Simulation summary

| Formula | Space group | System | Theory | Remark | Result | experiment |
|---|---|---|---|---|---|---|
| TaHf3Y3N8 | R-3m, no. 166 | - | r2SCAN | - | bulk modulus 208 GPa | - |
| FrAgCu2Se2 | C2/m | - | r2SCAN+rVV10 | - | electron mass (along b) 0.34 m_e; electron mass (along a) 0.40 m_e; electron mass (normal to the ab plane) 3.2 m_e | - |
| NiHf3N | Cmcm, no. 63 | - | r2SCAN | - | formation energy -1.08 eV per atom | - |
| MgMnAs | P4/nmm | - | r2SCAN | - | states at the Fermi level per eV per atom of its element (Mn 3d) 0.91; states at the Fermi level per eV per atom of its element (As 4s) 0.019; states at the Fermi level per eV per atom of its element (As 4p) 0.12 | - |
| monoclinic HfO2 | P21/c | Ta on Hf's site next to interstitial N | r2SCAN | Ta_Hf–N_i(-2) can rearrange into a lower defect; Ta_Hf–N_i can rearrange into a lower defect | metastable transition level above valence band (-1/-2) 2.09 eV | - |
| AlPtCa | Pnma, no. 62 | dilute solid solution of magnesium | r2SCAN | it replaces Al; with a chemical potential of -0.78 eV for the replaced atom | heat of solution from its element -0.27 eV | - |
| C6I2F4 | P2_1/c, no. 14 | - | r2SCAN+rVV10 | - | field gradient Vzz (I) 126 ×10²¹ V/m²; field gradient's asymmetry (I) 0.15; quadrupole coupling size (I) 2098 MHz; highest NQR line (I) 627 MHz | - |
| Pu2AgTl3Se6 | C2/m, no. 12 | - | r2SCAN+rVV10 shifted to the HSE06 gap | - | refractive index at long wavelengths 3.77; electronic permittivity 14.2; refractive index at 589 nm 2.90; birefringence at long wavelengths 0.472; birefringence at 589 nm 0.523; onset of direct absorption at 1 per μm 0.68 eV | - |
| Ga8In7SbP16 | I-42m, no. 121 | - | r2SCANh | - | calculated band gap 0.59 eV | - |
| As (0001) (R-3m)/HfSiO4 (101) (I4_1/amd) interface | - | - | r2SCAN+rVV10 with HSE06 band edges | this method failed a lab check: a barrier's change between two metals on one substrate | electron barrier 4.63 eV; hole barrier 2.66 eV | - |
| hexagonal-diamond germanium | - | [0001], [11-20] shear strain component = +4.5% | GFN1-xTB (tight binding) | without LO-TO splitting | highest zone-center phonon frequency 234 cm⁻¹ | unstrained Ge (4-layer polytype, P63/mmc): highest zone-centre phonon = 299 cm⁻¹ (powder, Raman) |
| LuZnSn2 | P4/nmm | - | PBEsol + spin-orbit coupling | - | superconducting gap 0.15 meV; gap spread 36 %; London penetration depth 48 nm; coherence length 650 nm; Sommerfeld coefficient with phonon enhancement 6.0 mJ/(K² mol of formula units); states of both spins at Fermi level 0.41 per eV per atom | - |
| OsTm3 | Pnma, no. 62 | (001)-oriented surface, 2 Tm termination above Tm | r2SCAN | - | surface energy 1.40 J/m² | - |
| rubidium lead fluoride (RbPbF3) | R3c, no. 161 | - | HSE06 with spin-orbit coupling | - | share of the conduction edge's spins on one axis in HSE06 50 %; spin splitting at the conduction edge in HSE06 385 meV; band gap with spin-orbit coupling in HSE06 4.61 eV; share of the valence edge's spins on one axis in HSE06 50 %; spin splitting at the valence edge in HSE06 25 meV; linear coefficient of the valence edge's spin splitting in HSE06 0.31 eV Å | - |
| Ga4Rh4Sr3 | I-43m, no. 217 | - | r2SCAN | - | reflectance (450 nm) 44 %; reflectance (550 nm) 47 %; reflectance (633 nm) 61 %; reflectance (650 nm) 60 % | - |
| thorium nitride fluoride (ThNF) | R-3m, no. 166 | - | r2SCAN | - | energy above hull 0.0 meV/atom; cohesive energy 7.00 eV/atom; density 9.34 g/cm³; formation energy with spin-orbit coupling -3.129 eV/atom | - |
| MoLa3C3 | Cmcm, no. 63 | - | r2SCAN | - | interband ε2 (0.5 eV) 14; interband ε2 (0.75 eV) 13; interband ε2 (1 eV) 12; interband ε2 (1.25 eV) 15; interband ε2 (1.5 eV) 12; interband ε2 (2 eV) 14 | - |
| Mg4GeSe5 | I4/m, no. 87 | - | PBEsol | - | volume 20.6 Å³ per atom | - |
| yttrium oxysulfate (Y2O2(SO4)) | C2/c, no. 15 | T = 600 K | r2SCAN | - | lattice thermal conductivity within one 100 nm grain (a) 1.6 W/(m K); lattice thermal conductivity within one 100 nm grain (b) 2.7 W/(m K); lattice thermal conductivity within one 100 nm grain (c) 2.5 W/(m K) | - |
| PdRhP | P4/nmm, no. 129 | - | r2SCAN | - | absorption of a small sphere in water (400 to 700 nm) 13 μm²/μm³; absorption of a small sphere in water (700 to 1350 nm) 4.9 μm²/μm³ | - |
| cadmium silicon phosphide (CdSiP2) | I-42d, no. 122 | phosphorus antisite on the silicon site | r2SCAN with HSE06 band edges | - | zero phonon line (hole capture at charge 0) 1.80 eV; mean phonon energy (hole capture at charge 0) 34 meV; emission peak if radiative (hole capture at charge 0) 1.47 eV | - |
| SnEuF7 | P2_1, no. 4 | - | r2SCAN | - | distance to the next valence band of its spin 0.00 eV; distance to the valence top of the other spin 1.10 eV | - |
| 21R-silicon carbide | R3m, no. 160 | hole carriers | r2SCAN + spin-orbit coupling | - | Seebeck coefficient at 300 K (doping 1e+18 per cm³) 605 μV/K; Seebeck coefficient at 300 K (doping 1e+19 per cm³) 407 μV/K; Seebeck coefficient at 300 K (doping 1e+20 per cm³) 214 μV/K; Seebeck coefficient at 300 K (doping 1e+21 per cm³) 63 μV/K | - |
| AuBi3S5 | C2/m, no. 12 | - | r2SCAN+rVV10 | - | mean electron effective mass 0.33 electron masses | - |